r2SCAN+rVV10 run on monoclinic Sn₂Au₂O₃ (Pm) finished: average volume per atom = 14.5 Å^3/atom
DFT (r2SCAN) run on Pb2MgWO6 (Pnma) finished: average volume per atom = 13.1 Å^3/atom [experiment: volume = 12.88 Å³/atom (diffraction)]